[r²SCAN] Ag2CdSnSe2Te2 (Fmm2): volume per atom = 30.9 Å³ per atom
[PET-MAD-S 1.6+D3(BJ) (machine-learned potential)] Ag5FCl4 (I4/mmm): volume per atom = 21.0 Å³ per atom
[PET-OMat-S (machine-learned potential)] Ti3C2Si (P63/mmc), at 3 GPa: volume per atom = 11.9 Å³ per atom; vs experiment: Ti3C2Si (P63/mmc) at ambient pressure: volume = 11.96 Å³/atom (diffraction)
[HSE06] CsAlO2 (I41/amd): volume per atom = 16.8 Å³ per atom; vs experiment: CsAlO2 (Fd-3m): volume = 16.60 Å³/atom (diffraction)
[r²SCAN] Yb3AuO6 (P-1): volume per atom = 13.0 Å³ per atom
[r²SCAN+rVV10] Sr1.125Ca1.875SiO (Pnma), random alloy (remark: The cell didn't keep the structure that is given, since the atoms of one kind of site moved 0.30 Å together, so its values are those of a distorted form): volume per atom = 22.4 Å³ per atom
[PBEsol] VRe8 (I4/mmm): volume per atom = 14.5 Å³ per atom
[EAM (force field)] TiTa4Fe5 (P4/mmm), +2.4% biaxial strain in the (001) plane: volume per atom = 14.1 Å³ per atom
[r²SCAN] MgCdS2 (R3m), at 1.5 GPa: volume per atom = 23.4 Å³ per atom
[r²SCAN+rVV10] Nb3SI4Cl3 (P3m1): volume per atom = 27.7 Å³ per atom
[r²SCAN+rVV10] Zr2I3Br3 (P-62m): volume per atom = 35.4 Å³ per atom
[HSE06] CrGeSbO6 (P-421m): volume per atom = 10.3 Å³ per atom
[r²SCAN] Pd4CuAl5 (P4/mmm): volume per atom = 14.0 Å³ per atom
[r²SCAN] Ru6Si (P21/m): volume per atom = 13.3 Å³ per atom
[r²SCAN+rVV10] Ba2MgZnAs4 (I-4m2): volume per atom = 25.5 Å³ per atom
[r²SCAN] MgHg4STe4 (I-4m2): volume per atom = 33.1 Å³ per atom
[LDA] H4GeNCl3 (R3), at 2 GPa: volume per atom = 14.4 Å³ per atom
[r²SCAN] GdRh2 (Fd-3m): volume per atom = 17.7 Å³ per atom
[SevenNet-l3i5 (machine-learned potential)] IrN2 (Pnnm): volume per atom = 9.3 Å³ per atom
[r²SCAN] SrCa3S4 (P4/mmm): volume per atom = 24.3 Å³ per atom
[r²SCAN] NaAmMo2O8 (I-4): volume per atom = 13.2 Å³ per atom
[r²SCAN+rVV10] RuRhInSb4 (P21/c): volume per atom = 23.3 Å³ per atom
[r²SCAN] ZnInGeN3 (P3m1): volume per atom = 13.2 Å³ per atom
[r²SCAN] rock-salt ZrAs: volume per atom = 20.3 Å³ per atom; vs experiment: ZrAs (P63/mmc): volume = 20.16 Å³/atom (diffraction)